- UMn2Ge2 [I4/mmm]: r2SCAN meta-GGA largest magnetic moment from the spin density integrated over an atomic sphere 3.54 Bohr magnetons
- Ru₄MnV₃ [Pmmm]: r2SCAN meta-GGA largest magnetic moment from the spin density integrated over an atomic sphere 3.75 Bohr magnetons
- Gd₄N₂Se₂S [C2/m]: r2SCAN meta-GGA largest magnetic moment from the spin density integrated over an atomic sphere 6.85 Bohr magnetons
- InCuTi₃ [C2/m]: r2SCAN meta-GGA largest magnetic moment from the spin density integrated over an atomic sphere 0.89 Bohr magnetons
- Hf2AgAu3 [P4mm]: r2SCAN meta-GGA largest magnetic moment from the spin density integrated over an atomic sphere 0.16 Bohr magnetons
- low-temperature tetragonal NiLa₂O₄: r²SCAN+U largest magnetic moment from the spin density integrated over an atomic sphere 1.61 Bohr magnetons, average spin splitting within 1 eV below the valence band maximum 0.005 eV, splitting between spin-up and spin-down bands averaged over the bottom 1 eV of empty states 0.006 eV, energy change from the most favourable altermagnetic order to the most favourable competing order 0.0 meV per magnetic atom [measured: ordered moment 1.7 μB (for Ni, roughly)]
- NpCeRb₂O₆ [Fm-3m]: r²SCAN+U largest magnetic moment from the spin density integrated over an atomic sphere 1.07 Bohr magnetons
- IrMnLiH₆ [F-43m]: r2SCAN meta-GGA largest magnetic moment from the spin density integrated over an atomic sphere 4.25 Bohr magnetons
- Sn₈FeCa₄ [Pmm2]: r2SCAN meta-GGA largest magnetic moment from the spin density integrated over an atomic sphere 2.52 Bohr magnetons
- Ir₃FeZr₈ [C222]: r2SCAN meta-GGA largest magnetic moment from the spin density integrated over an atomic sphere 1.74 Bohr magnetons
- In₂NiLi₃O₆ [C2/m]: r²SCAN+U largest magnetic moment from the spin density integrated over an atomic sphere 1.00 Bohr magnetons
- Rh₆MnTi₅ [P2/m]: r2SCAN meta-GGA largest magnetic moment from the spin density integrated over an atomic sphere 4.01 Bohr magnetons
- VSb₂ [C2/m]: r2SCAN meta-GGA largest magnetic moment from the spin density integrated over an atomic sphere 0.68 Bohr magnetons
- Rb3Bi2NpTe6 [C2/m]: r²SCAN+rVV10 largest magnetic moment from the spin density integrated over an atomic sphere 3.85 Bohr magnetons
- Sc2AlCrO6 [R3]: r²SCAN+U largest magnetic moment from the spin density integrated over an atomic sphere 2.40 Bohr magnetons
- NiK₂P₂O₆ [R-3m]: r²SCAN+U largest magnetic moment from the spin density integrated over an atomic sphere 1.76 Bohr magnetons
- PdFeYGe₂ [I-4m2]: r2SCAN meta-GGA largest magnetic moment from the spin density integrated over an atomic sphere 2.81 Bohr magnetons
- RhK₄O₄ [C2/m]: r2SCAN meta-GGA largest magnetic moment from the spin density integrated over an atomic sphere 1.34 Bohr magnetons
- Sc2MnPtC [P4/mmm]: r2SCAN meta-GGA largest magnetic moment from the spin density integrated over an atomic sphere 2.86 Bohr magnetons
- PuBaRb₂O₅ [Immm]: r²SCAN+U largest magnetic moment from the spin density integrated over an atomic sphere 2.07 Bohr magnetons
- V₂Ag₂O₇ [Fdd2]: r2SCAN meta-GGA largest magnetic moment from the spin density integrated over an atomic sphere 0.39 Bohr magnetons, average spin splitting within 1 eV below the valence band maximum 0.008 eV, splitting between spin-up and spin-down bands averaged over the bottom 1 eV of empty states 0.010 eV, energy change from the most favourable altermagnetic order to the most favourable competing order 6.7 meV per magnetic atom
- CrMgB₄ [Immm]: r2SCAN meta-GGA largest magnetic moment from the spin density integrated over an atomic sphere 2.00 Bohr magnetons
- VIn₂ScO₆ [R3]: r²SCAN+U largest magnetic moment from the spin density integrated over an atomic sphere 1.55 Bohr magnetons
- Zr2CrFe3 [P63/mmc]: r2SCAN meta-GGA largest magnetic moment from the spin density integrated over an atomic sphere 2.37 Bohr magnetons, average spin splitting within 1 eV below the valence band maximum 0.021 eV, splitting between spin-up and spin-down bands averaged over the bottom 1 eV of empty states 0.020 eV, highest degree of spin polarisation of an electric current 0.0 %
- SnUTe [P4/nmm]: r²SCAN+rVV10 largest magnetic moment from the spin density integrated over an atomic sphere 2.47 Bohr magnetons
- GaCo₃Hf₂ [P6₃/mmc]: r2SCAN meta-GGA largest magnetic moment from the spin density integrated over an atomic sphere 1.43 Bohr magnetons
- Cu₂GaAlO₁₀As₂ [P2₁]: r²SCAN+U largest magnetic moment from the spin density integrated over an atomic sphere 0.74 Bohr magnetons, average spin splitting within 1 eV below the valence band maximum 0.008 eV, splitting between spin-up and spin-down bands averaged over the bottom 1 eV of empty states 0.001 eV, energy change from the most favourable altermagnetic order to the most favourable competing order 0.0 meV per magnetic atom
- Al₂Fe₄La₃ [C2/m]: r2SCAN meta-GGA largest magnetic moment from the spin density integrated over an atomic sphere 2.73 Bohr magnetons
- CoFeV₂Zr₂ [Amm2]: r2SCAN meta-GGA largest magnetic moment from the spin density integrated over an atomic sphere 2.37 Bohr magnetons, energy change from the most favourable altermagnetic order to the most favourable competing order -57 meV per magnetic atom
- CaCrO(PO4) [C2/c]: r²SCAN+U largest magnetic moment from the spin density integrated over an atomic sphere 2.26 Bohr magnetons, energy change from the most favourable altermagnetic order to the most favourable competing order -1.8 meV per magnetic atom
- WZn₂CuO₆ [P2₁/c]: r²SCAN+U largest magnetic moment from the spin density integrated over an atomic sphere 0.69 Bohr magnetons, energy change from the most favourable altermagnetic order to the most favourable competing order -7.8 meV per magnetic atom
- Ga₃MnSc₂ [Fmmm]: r2SCAN meta-GGA largest magnetic moment from the spin density integrated over an atomic sphere 3.59 Bohr magnetons